Formula; Symmetry; Case; Theory; Result; experimental value
Ir2Si; No. 225; -; PET-OMAD-S (machine-learned potential); "softest optical mode frequency at q = 0 (negative if unstable) 150.7 cm⁻¹; average linear CTE at 300 K 8.006 ×10⁻⁶ K⁻¹; overall Grueneisen parameter (T = 300 K) 2.502; molar heat capacity at constant pressure and 300 K 68.79 J/(mol K); entropy at 298.15 K 93.45 J/(mol K)"; Ir2Si (Pnma): linear thermal expansion coefficient 9.37 10⁻⁶/K (powder, 298 to 1373 K, high-temperature X-ray diffraction)
AuSbV6; No. 200; -; r2SCAN meta-GGA; "distance to the convex hull 22 meV atom⁻¹; cohesive energy of the solid 4.43 eV atom⁻¹; DOS(EF) 0.43 per eV per atom; bare electronic specific heat coefficient γ 8.16 mJ/(mol K²); mass density 8.56 g/cm3; ΔEf with SOC -0.194 eV atom⁻¹"; -
ClN3Pa2; No. 12; -; r2SCAN+rVV10; "vib. entropy (50 K) 12.6 J/(mol K); vib. entropy (100 K) 42.0 J/(mol K); vib. entropy (200 K) 98.4 J/(mol K); vib. entropy (298 K) 142.8 J/(mol K); vib. entropy (600 K) 235.2 J/(mol K); vib. entropy (1000 K) 309.0 J/(mol K)"; -
AuPdPuRh; No. 47; -; r2SCAN meta-GGA; "distance to the convex hull 0.0 meV atom⁻¹; cohesive energy of the solid 4.68 eV atom⁻¹; DOS(EF) 0.45 per eV per atom; bare electronic specific heat coefficient γ 4.24 mJ/(mol K²); mass density 15.12 g/cm3; ΔEf with SOC -0.662 eV atom⁻¹"; -
Co3Sn4; No. 166; on the lattice of Rh3Sn4; PBEsol+DMFT; γel 40.845 mJ/(mol K²); -
3R-AgInO2; -; -; r2SCAN meta-GGA; "equilibrium volume at 300 K 14.89 A^3/atom; crystal density (300 K) 7.10 g/cm3; bulk modulus without zero-point or thermal effects 122 GPa; bulk modulus at 0 K 120 GPa; bulk modulus at 300 K 118 GPa; Cp at 300 K 82.8 J/(mol K)"; volume 14.63 Å³/atom (diffraction)
Bi2Pb3S6; No. 12; -; r2SCAN+rVV10; "vib. entropy (50 K) 90 J/(mol K); vib. entropy (100 K) 201 J/(mol K); vib. entropy (200 K) 360 J/(mol K); vib. entropy (298 K) 463 J/(mol K); vib. entropy (600 K) 650 J/(mol K); vib. entropy (1000 K) 790 J/(mol K)"; -
NY2; No. 166; -; r2SCAN+rVV10; "distance to the convex hull 81 meV atom⁻¹; cohesive energy of the solid 5.77 eV atom⁻¹; DOS(EF) 0.34 per eV per atom; bare electronic specific heat coefficient γ 2.40 mJ/(mol K²); mass density 5.07 g/cm3"; -
Hf2N2S; No. 164; -; GGA-PBEsol; entropy at 298.15 K 109.30 J/(mol K); -
Mn7Ni; No. 47; +4.5% biaxial strain in the (001) plane; PBEsol+DMFT; γel 71.008 mJ/(mol K²); -
AlB2Ru5V2; No. 127; -; r2SCAN meta-GGA; "distance to the convex hull 75 meV atom⁻¹; cohesive energy of the solid 6.16 eV atom⁻¹; DOS(EF) 0.46 per eV per atom; bare electronic specific heat coefficient γ 10.9 mJ/(mol K²); mass density 9.04 g/cm3"; -
Sc2Zr4In3; C2/m; -; r2SCAN meta-GGA; "distance to the convex hull 83 meV atom⁻¹; cohesive energy of the solid 4.54 eV atom⁻¹; DOS(EF) 0.70 per eV per atom; bare electronic specific heat coefficient γ 14.85 mJ/(mol K²); mass density 6.49 g/cm3"; -